{"formula": "IPSrZr", "sg": "R3m, rhombohedral", "xc": "MACE-MPA-0 (machine-learned potential)", "enthalpy of formation [eV atom⁻¹]": -1.1}
{"formula": "bismuth tellurium iodide (BiTeI)", "sg": "P3m1, trigonal", "xc": "HSE06, corrected for spin-orbit coupling", "enthalpy of formation [eV atom⁻¹]": -0.3, "expt.": "formation enthalpy -82.58 kJ/mol (298 K, EMF data of Aliev and Babanly 2008)"}
{"formula": "Ba5Co5O14", "sg": "P-3m1, trigonal", "xc": "r2SCAN meta-GGA", "density ρ [g/cm3]": 6.13, "energy relative to the most stable decomposition products [meV/atom]": -3, "atomization energy per atom [eV atom⁻¹]": 5.13}
{"formula": "double perovskite La2NaO6Ta", "xc": "HSE06 hybrid DFT", "magnetic moment per atom [Bohr magnetons per atom]": 0.0}
{"formula": "Ir2LaSbSn", "sg": "P4/nmm, tetragonal", "xc": "r2SCAN meta-GGA", "EFG V_zz (La) [×10²¹ V/m²]": 3.13, "La-site field-gradient asymmetry parameter": 0.00, "La quadrupolar coupling constant C_Q (absolute value) [MHz]": 15.6, "highest ν_NQR(La) [MHz]": 3.34, "EFG V_zz (Sn) [×10²¹ V/m²]": -7.12, "Sn-site field-gradient asymmetry parameter": 0.00}
{"formula": "rock-salt strontium monotelluride", "sg": "Fm-3m, cubic", "case": "V_Sr^{×}, Sr-rich", "xc": "r2SCAN+rVV10", "formation enthalpy [eV]": 6.6}
{"formula": "MgO2", "sg": "Pa-3", "xc": "MACE-MPA-0 (machine-learned potential)", "remark": "without LO-TO splitting", "highest optical phonon frequency at Γ [cm⁻¹]": 764}
{"formula": "Rb2Cm3O6", "sg": "C2/m, monoclinic", "xc": "r2SCAN meta-GGA", "d_NN(Cm–O) [angstrom]": 2.30, "nearest-neighbour bond length d(Rb–O) [angstrom]": 2.98}
{"formula": "C16H20BrN", "sg": "P21", "xc": "r2SCAN+rVV10", "effective electron mass at 9° to the a direction [m_e]": 3.0, "electron m* at 9° relative to the a–b plane normal [m_e]": 22, "electron effective mass along b [m_e]": 26}
{"formula": "CoTa2F12", "sg": "P-1", "xc": "r2SCAN+U+rVV10 and HSE06", "static dielectric constant ε_0": 5}
{"formula": "Mg2O3Sr", "sg": "Immm, orthorhombic", "xc": "r2SCAN meta-GGA", "Raman shift of the strongest line [cm⁻¹]": 485, "percentage contribution of the strongest mode to the total integrated Raman intensity": 46, "scattering efficiency per unit path length and solid angle of the strongest Raman peak [×10⁻⁹ per cm per sr]": 13, "Raman efficiency (total) [×10⁻⁹ per cm per sr]": 28, "isotropic average of the electronic dielectric tensor": 3.27}
{"formula": "BaGeIn2", "sg": "Cmcm, orthorhombic", "xc": "r2SCAN meta-GGA", "imaginary part of the interband dielectric function at 3 eV": 13, "imaginary part of the interband dielectric function at 5 eV": 5.8}
{"formula": "IrTi3", "sg": "Immm, orthorhombic", "xc": "r2SCAN meta-GGA", "CIELAB lightness L*": 81, "CIELAB a*": 0.00, "b*": 7, "CIE 1976 a,b chroma": 7}
{"formula": "As4Rh7Y3", "sg": "C2/m, monoclinic", "xc": "r2SCAN meta-GGA", "CIELAB lightness L*": 77, "CIELAB a*": 1, "b*": 5, "CIE 1976 a,b chroma": 5}
{"formula": "Hf2Zr2TiN5", "sg": "I4mm", "xc": "r2SCAN meta-GGA", "mean density of states in a window of roughly ±0.4 eV centred on E_F [states/eV per atom]": 0.355}
{"formula": "InPt7Sb2", "sg": "I4/mmm, tetragonal", "xc": "r2SCAN meta-GGA", "average interband ε₂ between 800 and 2500 nm": 44}
{"formula": "Fe4Ge4Hf3", "sg": "Immm, orthorhombic", "xc": "r2SCAN meta-GGA", "magnetic moment per atom [Bohr magnetons per atom]": 0.0}
{"formula": "Sc5Si0.75Ga2.25", "sg": "P63/mcm", "case": "random alloy", "xc": "r2SCAN meta-GGA", "enthalpy of formation [eV atom⁻¹]": -0.7}
{"formula": "Fe3Pt12W", "sg": "P4/mmm, tetragonal", "xc": "r2SCAN meta-GGA", "magnetic moment per atom [Bohr magnetons per atom]": 0.0}
{"formula": "AlGaY", "sg": "C2/m, monoclinic", "xc": "r2SCAN meta-GGA", "Y 4d projected DOS at the Fermi level (states/eV per Y atom)": 0.92, "Ga 4s projected DOS at the Fermi level (states/eV per Ga atom)": 0.026, "Ga 4p projected DOS at the Fermi level (states/eV per Ga atom)": 0.24, "Al 3p projected DOS at the Fermi level (states/eV per Al atom)": 0.24}
{"formula": "BaCuO7V2", "sg": "Pnma, orthorhombic", "case": "at 300 K", "xc": "r2SCAN meta-GGA", "third-order anharmonic force in classically sampled thermal configurations as a percent of the harmonic force": 15, "four-phonon share of heat-carrying phonon scattering in per cent": 13, "Wigner coherence term as a percentage of total κ_L": 18}
{"formula": "C6H4N10S2Zn", "sg": "C2/c, monoclinic", "xc": "r2SCAN + SOC", "remark": "The undoped crystal's own electrons and holes change the coefficient by 10 μV/K or more up to 10¹⁸ per cm³ at 900 K, and the second set's often at heavier doping and lower temperature too. Those values hang on the gap, and on giving electrons and holes the same relaxation time. r2SCAN usually makes a gap too narrow. HSE06 gives these bands a gap of 2.39 eV; The holes are so heavy that they may hop rather than move in bands, which the calculation assumes", "intrinsic σ/τ along the most conductive axis at 900 K [×10¹⁸ per Ω m s]": 0.00078, "σ_2/τ (undoped, 900 K) [×10¹⁸ per Ω m s]": 0.00045}
{"formula": "OSZn2", "sg": "I-42d, tetragonal", "xc": "Boltzmann equation in r2SCAN", "relative coherence contribution to the lattice thermal conductivity at room temperature (BTE, r2SCAN) [%]": 0.97, "anisotropy factor κ_lat(max)/κ_lat(min) at room temperature from the BTE with the r2SCAN meta-GGA": 1.07, "worst-direction phonon thermal conductivity k_ph at room temperature (Boltzmann transport, r2SCAN) [W/mK]": 20.56, "mean fractional phonon linewidth at room temperature from r²SCAN Boltzmann transport calculations [%]": 1.40, "direction-averaged lattice contribution to the thermal conductivity at room temperature from Boltzmann transport theory at the r2SCAN level [W/mK]": 21.06}
{"formula": "Na2TiMoO6", "sg": "R3", "xc": "r2SCAN meta-GGA", "enthalpy of formation [eV atom⁻¹]": -2.5}